First-principles data

- C7H4N2O2Se [P2_1, No. 4]: r2SCAN+rVV10 linear pressure coefficient of Eg -212 meV/GPa, theoretical V(dE_g/dV) 2.75 eV, theoretical derivative of the smallest direct gap with respect to ln V 2.19 eV, incompressibility K 13.0 GPa
- BaGd2S4 [Pnma, No. 62]: r2SCAN+rVV10 linear pressure coefficient of Eg -45.5 meV/GPa, theoretical V(dE_g/dV) 2.72 eV, theoretical derivative of the smallest direct gap with respect to ln V 2.72 eV, d ln M/d ln V 0.01, incompressibility K 59.7 GPa
- Pb4TiO6 [Cc]: DFT (r2SCAN) linear pressure coefficient of Eg -76.2 meV/GPa, theoretical V(dE_g/dV) 2.38 eV, theoretical derivative of the smallest direct gap with respect to ln V 2.24 eV, incompressibility K 31.2 GPa
- Cs3PO4 [Pnma, No. 62]: DFT (r2SCAN) linear pressure coefficient of Eg 147 meV/GPa, theoretical V(dE_g/dV) -4.59 eV, theoretical derivative of the smallest direct gap with respect to ln V -4.59 eV, incompressibility K 31.2 GPa
- MnPt3O8 [R-3m]: r2SCAN+rVV10 linear pressure coefficient of Eg -21.8 meV/GPa, theoretical V(dE_g/dV) 1.20 eV, theoretical derivative of the smallest direct gap with respect to ln V -0.16 eV, d ln M/d ln V 0.09, incompressibility K 55.1 GPa
- RbBiGeS4 [P2_1/c, No. 14]: r2SCAN+rVV10 linear pressure coefficient of Eg -76.9 meV/GPa, theoretical V(dE_g/dV) 1.68 eV, theoretical derivative of the smallest direct gap with respect to ln V 1.91 eV, incompressibility K 21.8 GPa
- CaIr2P2 [P3_221, No. 154]: DFT (r2SCAN) linear pressure coefficient of Eg 14.8 meV/GPa, theoretical V(dE_g/dV) -2.20 eV, theoretical derivative of the smallest direct gap with respect to ln V -2.20 eV, incompressibility K 148 GPa
- 2H-MoTe2 [P63/mmc]: r2SCAN+rVV10 linear pressure coefficient of Eg -93.4 meV/GPa, theoretical V(dE_g/dV) 3.13 eV, theoretical derivative of the smallest direct gap with respect to ln V -0.67 eV, incompressibility K 33.5 GPa [experimental value: bulk modulus = 39.41 GPa (powder, synchrotron X-ray diffraction in a diamond anvil cell)]
- SrAl4O7 [Pmn2_1, No. 31]: DFT (r2SCAN) linear pressure coefficient of Eg 73.9 meV/GPa, theoretical V(dE_g/dV) -3.21 eV, theoretical derivative of the smallest direct gap with respect to ln V -3.99 eV, incompressibility K 43.5 GPa
- K2TiF6 [P6_3mc, No. 186]: DFT (r2SCAN) linear pressure coefficient of Eg -0.1 meV/GPa, theoretical V(dE_g/dV) 0.00 eV, theoretical derivative of the smallest direct gap with respect to ln V 0.00 eV, incompressibility K 27.5 GPa
- Gd2OSeF2 [P6_3/m, No. 176]: DFT (r2SCAN) linear pressure coefficient of Eg 37.3 meV/GPa, theoretical V(dE_g/dV) -3.46 eV, theoretical derivative of the smallest direct gap with respect to ln V -3.46 eV, d ln M/d ln V 0.01, incompressibility K 92.6 GPa
- NaGdMgWO6 [P2_1, No. 4]: DFT (r2SCAN) linear pressure coefficient of Eg 10.5 meV/GPa, theoretical V(dE_g/dV) -1.45 eV, theoretical derivative of the smallest direct gap with respect to ln V -1.58 eV, d ln M/d ln V 0.01, incompressibility K 139 GPa